RuO2 [P42/mnm]; PBEsol+DMFT at 600 K, paramagnetic; DMFT quasiparticle mass enhancement m*/m_b 1.7; Sommerfeld constant per formula unit calculated within DMFT 14.6 mJ/(mol K²); maximum instantaneous local moment along a single axis (DMFT) 1.68 Bohr magnetons; largest long-lived local moment of the paramagnet along a single axis from dynamical mean-field theory 0.7 Bohr magnetons; paramagnetic DMFT band gap 0.0 eV; vs experiment: Sommerfeld coefficient = 5.13 mJ/(mol K²) (from 1.1 to 10 K, from the heat capacity, on a single crystal), band gap = 0 eV (a metal, no gap)